Compound	Symmetry	Functional	Bulk modulus [GPa]	experimental value
Sr2CaAl7	P-4m2	MACE-MPA-0 (machine-learned potential)	43	-
MnGaF5	C2/c	r2SCAN	88	-
Ba4Zn3Ga5	P-6m2	r2SCAN	38	-
Cs4HfIn4SiP8	I222	r2SCAN+rVV10	31	-
Pb2RhF7	P21/c	r2SCAN	58	-
Na2Ca(SO4)2	C2/c	r2SCAN	49	-
InScO2	R-3m	HSE06	125	-
Sr2SnBi2	Cmc21	PBEsol	30	-
La4Pd10In21	C2/m	r2SCAN	87	-
hexagonal BaFeO3	-	r2SCAN+rVV10	149	BaFeO3 (Pm-3m): bulk modulus = 120 GPa (powder X-ray diffraction in a diamond-anvil cell to 50 GPa)
CuAgZn5	P4/mmm	r2SCAN	98	-
Eu3InO	Pm-3m	r2SCAN+rVV10	53	-
Ti2CoNiPt4Al4	Cm	MACE-MPA-0 (machine-learned potential)	175	-
C9H13N5S2	P-1	r2SCAN+rVV10	15	-
YRu4B4	I41/acd	r2SCAN	257	-
Sr2TiSnO6	Fm-3m	MACE-MPA-0+D3(BJ) (machine-learned potential)	162	-